DFT results

formula; space group; case; theory; remark; result; expt.
In4S4TeSe; Imm2; [010], [001] shear strain component = +4.5%; r2SCAN; -; "mean distance to the nearest neighbour 2.511 Å; shortest distance from Se to its first shell of neighbours 2.535 Å; longest distance from Se to its first shell of neighbours 2.535 Å"; -
CdMg2S2Se; R3m; at a pressure of 2 GPa; HISS; -; volume 23.7 Å³ per atom; -
Zr5MnSb2; I4/mcm; 121Sb Mössbauer spectrum; r2SCAN; -; "isomer shift against InSb (Sb) 2.15 mm/s; quadrupole coupling (Sb) 5.13 mm/s; field gradient Vzz (Sb) 11.7 ×10²¹ V/m²; field gradient's asymmetry (Sb) 0.97"; -
Bi4O5Br2; P21; -; r2SCAN; -; "calculated least direct gap 3.17 eV; calculated band gap with spin-orbit coupling 2.73 eV"; Bi4O5Br2 (monoclinic, P21): band gap 2.27 eV (powder, nanostructure, UV-Vis diffuse reflectance)
BaBe2Si2O7; Pmn21; K on Ba's site, in the growth that favours it most; r²SCAN with HSE06 band edges; further charges may be stable; formation energy with Fermi level in mid gap -0.72 eV; -
HfO2 covered by largely disordered Al3Pt, interfacial oxygen 7 nm⁻²; -; -; r²SCAN with HSE06 band edges; "a learned potential made the glass; doubtful"; hole barrier 4.425 eV; -
Sr2PbSnO6; P21/c; -; r²SCAN+rVV10; -; formation energy -2.28 eV per atom; -
CaLaS2; P4/mmm; -; r2SCAN; -; bulk modulus 73 GPa; -
Ga2Te5; Cmc21; -; r²SCAN+rVV10; doubtful; hole mass (harmonic mean over directions) 0.492 m_e; -
amorphous Sb16Ge9Te75; -; -; r²SCAN with HSE06's shift; a learned potential made the glass; refractive index at 1550 nm 4.822; -
BaCoNpO5; C2/c; -; r²SCAN+U; -; "calculated least direct gap 1.78 eV; calculated band gap with spin-orbit coupling 1.33 eV"; -
BaSi on top of Si(111), with segregated Zr; -; -; r2SCAN; -; interface energy 0.27 J/m²; -
K2RhF6; P-3m1; -; r²SCAN shifted to the HSE06 gap; -; "calculated onset above band gap 0.11 eV; onset of direct absorption at 10 per μm 2.48 eV; direct absorption at 589 nm 0.00 per μm; efficiency of an ideal solar cell 0.5 μm thick by direct absorption 5.8 %"; -
Cr2CoNi; Pmmm; -; r2SCAN; -; formation energy 0.13 eV per atom; -
Rh; Fm-3m; -; SCAN; -; "elastic constant C33 469 GPa; elastic constant C44 204 GPa; elastic constant C66 204 GPa"; C44 184.1 GPa (single crystal, 300 K)
SrPt4P6; C2/c; mobile electrons; HSE06+SOC; -; "highest power factor over relaxation time (300 K) 5.9 ×10¹⁰ W/(m K² s); highest power factor over relaxation time (600 K) 19 ×10¹⁰ W/(m K² s); highest power factor over relaxation time (900 K) 33 ×10¹⁰ W/(m K² s)"; -
Ti6Ni7Ga16; Fm-3m; -; r2SCAN; -; "resistivity rise at 300 K 0.35 % per K; resistivity at 77 K 16 μΩ cm; resistivity of 8nm wire along best of three axes at 300 K 140 μΩ cm; current weighted mean free path at 300 K 6.6 nm; Drude lifetime at 300 K 15 fs; electronic thermal conductivity by Wiedemann Franz at 300 K 8.5 W/(m K)"; -
La2Co12P7; P-6; -; r2SCAN; -; "nearest neighbours (Co–P) 2.12 Å; nearest neighbours (La–P) 2.91 Å"; -
Zr2CoBi; P2_1/m; -; r2SCAN; -; "mean Bader charge (Zr) 1.37 e; mean Bader charge (Co) -1.53 e; mean Bader charge (Bi) -1.22 e"; -
6R-PbI2; -; -; r²SCAN+rVV10; without LO-TO splitting; highest zone-center phonon 114 cm⁻¹; PbI2 (P-3m1): highest zone-centre phonon 93.97 cm⁻¹ (film, Raman spectroscopy)
BeZnSi2P4; I-4; Al on Be's site; HSE06; -; "transition level above valence band (+1/0) 1.92 eV; transition level below conduction band (+1/0) 0.05 eV"; -
zinc-blende GaAs; F-43m; gap: G0W0, wavelength: 589, thickness: 500; r2SCAN; -; calculated Kane energy of the transition across the least direct gap 18.40 eV; -
Cu6CoO8; Fm-3m; -; r²SCAN+U; -; "nearest neighbours (Cu–O) 1.88 Å; nearest neighbours (Co–O) 2.20 Å"; -
rhombohedral La2CoMnO6; -; -; r²SCAN+U; -; "mean spins with what they induce (Co) 3 μB; mean spins with what they induce (Mn) 3 μB"; -
Na5Pr4Si4O16F; I-4; -; r2SCAN; -; "strongest Raman line 830 cm-1; strongest Raman line percent of area 17; strongest Raman line efficiency 27 ×10⁻⁹ per cm per sr; total Raman efficiency 160 ×10⁻⁹ per cm per sr; mean electronic permittivity 3.01"; -
LaY2Ni2; C2/c; -; r2SCAN; -; calculated band gap 0.00 eV; -
TiRhIrPt; Pmmm; -; r2SCAN; -; "elastic constant (C11) 442 GPa; elastic constant (C12) 208 GPa; elastic constant (C13) 200 GPa; elastic constant (C22) 446 GPa; elastic constant (C23) 183 GPa; elastic constant (C33) 461 GPa"; -
BaGaBi; P3m1; -; LDA; -; lowest optical phonon at the zone centre (negative if imaginary) 92.74 cm⁻¹; -
KSH; P2_1/m; -; r2SCAN; -; "field gradient Vzz (K) 0.143 ×10²¹ V/m²; field gradient's asymmetry (K) 0.62; quadrupole coupling size (K) 0.209 MHz; highest NQR line (K) 0.111 MHz; field gradient Vzz (H) 2.28 ×10²¹ V/m²; field gradient's asymmetry (H) 0.00"; -
SrMgInAl2; Imm2; -; r2SCAN; -; bulk modulus 49 GPa; -
AgCu2PS4; I-42m; -; PBEsol; -; lowest optical phonon at the zone centre (negative if imaginary) 34.44 cm⁻¹; -
Mn8SeTe7; P3m1; -; PET-OMat-S (machine-learned potential); not the ground state; bulk modulus 38 GPa; -